{"compound": "AsP", "space_group": "No. 164", "method": "DFT-HSE06", "calculated minimum direct band gap [eV]": 1.87, "calculated E_g^SOC [eV]": 0.24, "calculated spin-orbit-corrected direct band-gap energy [eV]": 1.86, "experiment": "AsP (alloy, Cmce): band gap = 0.23 eV (FTIR absorption); P0.5As0.5 (alloy, Cmce): band gap = 0.26 eV (absorption edge from polarised infrared reflection)"}
{"compound": "Y2ScN3", "space_group": "No. 164", "method": "DFT-r2SCAN", "formation energy from the elements [eV atom⁻¹]": -2.0}
{"compound": "Mo2CoNi2Si4 (10-10)", "space_group": "No. 164", "system": "13.0 Å film", "method": "DFT (LDA)", "E_vac − E_F [eV]": 5.0}
{"compound": "Zn5Al2S8", "space_group": "No. 119", "method": "DFT-HSE06", "calculated minimum direct band gap [eV]": 3.55}
{"compound": "GePBr", "space_group": "No. 186", "method": "r²SCAN+D3(BJ)", "lowest Γ-point phonon frequency excluding acoustic modes (imaginary reported as negative) [cm-1]": -73.88}
{"compound": "Bi2OS2(001) (P4/nmm)/WSe2(0001) (P63/mmc) junction", "method": "r²SCAN+rVV10", "work per unit area to separate the interface into two free surfaces [J m⁻²]": 0.360, "shortest interatomic distance across the interface [Å]": 3.66, "interfacial dipole energy [eV]": 0.0575}
{"compound": "orthorhombic perovskite SrZrO3", "space_group": "No. 62", "system": "Lu_Sr defect, 1 in 8", "method": "DFT-PBEsol", "calculated largest eigenvalue gap in the neighborhood of the Fermi level [eV]": 3.951, "calculated E_LUMO − E_HOMO [eV]": 0.000}
{"compound": "Mn3O4", "space_group": "No. 12", "method": "DFT-HSE06", "calculated band gap [eV]": 2.2}
{"compound": "K2ThRe2N6", "space_group": "C2/m", "method": "DFT-r2SCAN", "hole effective mass along the b axis [m_e]": 1.1, "m_h at 3° to [100] [m_e]": 1.5, "hole effective mass m_h* at 3° from the (001) normal [m_e]": 22}
{"compound": "BaLaMnN4", "space_group": "No. 11", "method": "DFT-HSE06", "calculated minimum direct band gap [eV]": 2.17, "calculated E_g^SOC [eV]": 2.06}
{"compound": "thortveitite-type Sc2Ge2O7", "space_group": "No. 12", "method": "DFT-r2SCAN", "high-frequency dielectric constant": 3.58, "refractive index": 1.89, "birefringence Δn": 0.052, "normal-incidence reflectivity from ε_∞": 0.095, "α_e [Å³ per formula unit]": 15.1, "highest LO frequency of the IR-active modes [cm-1]": 1078, "experiment": "refractive index = 1.847"}
{"compound": "LaBiS (110)", "space_group": "No. 129", "method": "DFT-r2SCAN", "γ_surf [J m⁻²]": 0.5}